First-principles data

| crystal | space group | system | measured | method | volume [Å^3/atom] |
|---|---|---|---|---|---|
| C18H12Br2F4N2 | P-1 | - | volume 11.83 Å³/atom (100 K, diffraction) | r²SCAN+rVV10 | 11.3 |
| Sc2Cu2P3 | C2/m | - | - | r2SCAN | 15.9 |
| Al3PAsSb | P3m1 | - | - | r2SCAN | 24.1 |
| Cs3ReH6 | Fm-3m | - | - | PBEsol | 19.0 |
| hexagonal WC | P-6m2 | +2.4% uniaxial strain along [0001] | unstrained WC (P-6m2): volume 10.38 Å³/atom (300 K, diffraction) | LDA | 10.3 |
| WAl5 | R32 | +1% biaxial strain in the (10-10) plane | - | OFR2 | 15.2 |
| Li3PO4 | P-43m | - | Li3PO4 (Pnma): volume 9.93 Å³/atom (diffraction) | revTPSS | 15.2 |
| La4Ti5O2S12 | Amm2 | - | - | r2SCAN | 19.8 |
| Lu4Ir2N | Fd-3m | - | - | r2SCAN | 18.4 |
| Ca2NiPd3As4 | P-4m2 | - | - | r2SCAN | 18.5 |
| Ba2LuAsO6 | Fm-3m | - | - | r2SCAN | 13.5 |
| wurtzite BeO | P63mc | +1.2% uniaxial strain along [1-100] | unstrained BeO (P63mc): volume 6.90 Å³/atom (diffraction) | r2SCAN | 6.9 |